DFT results

r²SCAN predicts that Rb2PoCl6 in P42/m has a density of 2.90 g/cc, an energy above the convex hull of competing phases of 29 meV atom⁻¹ and a cohesive energy per atom of 2.82 eV atom⁻¹.
GGA-PBEsol gives hexagonal MgB2 (+0.8% uniaxial strain along [0001]) a phonon-induced electrical resistivity parallel to the basal plane at 300 K of 6.144 micro-ohm cm, a phonon-limited resistivity along the c axis at 300 K of 5.854 micro-ohm cm, a λ of 0.605 and an electron mean free path λ (300 K) of 19.10 nm. When unstrained MgB2 (AlB2 type, P6/mmm) is measured, the resistivity is 10 μΩ cm (300 K, clean sample). When unstrained MgB2 (P6/mmm) is measured, the resistivity is 9.6 μΩ cm (polycrystal, 300 K) and the electron–phonon coupling constant is 0.89 (polycrystal, 87.7% dense, by McMillan's formula, McMillan formula with Tc = 39 K).